Within r²SCANh, CuMg₃O₄ (space group Pm-3m) is found to have an enthalpy of formation of -2.39 eV atom⁻¹.
HgCd₂F₆ (space group P4₂/mnm) was studied in r2SCAN, where its mean atoms-in-molecules (AIM) charge on Hg equals 1.36 e, its mean atoms-in-molecules (AIM) charge on Cd equals 1.52 e and its mean atoms-in-molecules (AIM) charge on F equals -0.73 e.
Li₂UTi₂Se₆ (space group C2/m) was studied in r2SCAN, where its DOS(EF) (with SOC) equals 0.31 per eV per atom.
FeNiPtCu (space group I-4m2) was studied in r2SCAN, where its Js equals 0.98 T and its Fermi-level spin polarization equals -44 %.
Zn₂SnO₄(100) [spinel (110)] on CdZnTe₂(100) [zincblende (110)] was studied in r²SCAN+rVV10, where its work of separation equals 0.88 J/m², its minimum interfacial distance equals 1.93 Å and its dipole potential step across the interface equals -0.17 eV.
RuBi6O12 (space group R-3) was studied in CHGNet 0.3.0 (machine-learned potential) (remark: without LO-TO splitting), where its top zone-centre optical mode equals 577 cm⁻¹.
Within r2SCAN, ordered PtGe₀.₇₅Si₀.₂₅ (space group Pm) is found to have a CIE L* of 75, a CIELAB red-green coordinate a* of 0.00, a color parameter b* of -5 and a CIELAB chroma of 5.
Within r2SCAN, β-NiZn (space group Pm-3m) is found to have an absorptive part of the interband relative permittivity at 3 eV of 5.4 and an absorptive part of the interband relative permittivity at 5 eV of 7.6.
Within r²SCAN shifted to the HSE06 gap, LaInOSe₂ (space group P4/nmm) is found to have a long-wavelength refractive index of 2.70, an ε∞ of 7.27, a n(589 nm) of 3.01, a long-wavelength birefringence of 0.114, a birefringence Δn at 589 nm of 0.138 and a direct absorption edge (α = 1 μm⁻¹) of 2.01 eV.
BaYbHf₂O₆ (space group Pmn2₁) was studied in HSE06, where its calculated minimum direct band gap equals 2.32 eV.
The (001) surface of YPd4Sb2 (space group P42/mnm) (4.3 Å film) was studied in r2SCAN, where its work function φ equals 4.68 eV.
Within r2SCAN, Y₃Cu₂In₉ (space group Immm) is found to have an absorptive part of the interband relative permittivity at 3 eV of 18 and an absorptive part of the interband relative permittivity at 5 eV of 5.6.
Within r²SCAN+rVV10, Na₄MgSi₂Te₆ (space group C2) is found to have an effective mass of electrons along the crystallographic b axis of 0.50 m₀, an effective electron mass at 14° to the [101] direction of 0.52 m₀ and an effective electron mass at 10° to the [10−1] direction of 2.4 m₀.
Within r²SCAN+rVV10, SrGe2P2 (space group R-3m) (remark: without LO-TO splitting) is found to have a top zone-centre optical mode of 315 cm⁻¹.
Within r2SCAN, Sc₂FePtC (space group P4/mmm) is found to have an ε1 at 633 nm of 2.5 and an imaginary permittivity ε″ at 633 nm of 14.
Within r²SCAN with HSE06 band edges, a Mg substitutional on Cu (Mg_Cu) in LaCuSe₂ (space group P2₁/c) (at the chemical potential limit most favorable to the defect) (remark: further charges may be stable) is found to have a formation energy with the Fermi level at midgap of 1.08 eV.
Within HSE06, CdGaSbSe (space group R3m) is found to have a calculated electronic band gap of 0.97 eV.
Experiment gives ZnV2O6 (C2/m) a smallest direct gap of 2.6 eV (powder, diffuse reflectance). Experiment gives ZnV2O6 (C2) a density of 4.38 g/cm³ (single crystal, X-ray density). ZnV₂O₆ (space group C2/m) was studied in HSE06, where its calculated minimum direct band gap equals 4.15 eV, its density ρ equals 3.75 g/cm^3 and its formation energy ΔEcp relative to the most competing phases equals 18 meV per atom.
Within HSE06, ordered Cs₀.₅K₀.₅NaTe (space group P4mm) is found to have a calculated electronic band gap of 2.74 eV.
Within r2SCAN, Ti₃Ir₃Ge₂Si (space group P-62m) is found to have an elastic modulus c11 of 387 GPa, an elastic modulus c12 of 168 GPa, an elastic modulus c13 of 140 GPa, an elastic modulus c33 of 323 GPa and an elastic modulus c44 of 96.3 GPa.
Ag2CdSiSe4 (space group I-42m) (-1% uniaxial strain along [001]) was studied in B3LYP+SOC, where its lowest zone-centre optic mode frequency (negative when imaginary) equals 36.87 cm⁻¹.
Within r²SCAN+rVV10, amorphous Al63Si37 oxynitride with 11% N (remark: a learned potential made the glass) is found to have an ε∞ of 2.78 and an ε(0) of 8.12.
Within PBEsol, CoNi₂Si₂ (space group I4/mmm) (constrained to the WNi₂Si₂ lattice) is found to have a total magnetic moment per atom of 0.17 μB per atom.
Within r2SCAN, NbP (space group I4₁md) is found to have an electric field gradient Vzz at Nb of -1.88 ×10²¹ V/m², a Nb quadrupolar asymmetry parameter ηQ of 0.10, a magnitude of e²qQ/h at the Nb site of 14.5 MHz, a position of the highest-frequency peak in the niobium NQR spectrum of 2.42 MHz, an electric field gradient Vzz at P of 1.17 ×10²¹ V/m² and a P quadrupolar asymmetry parameter ηQ of 0.35.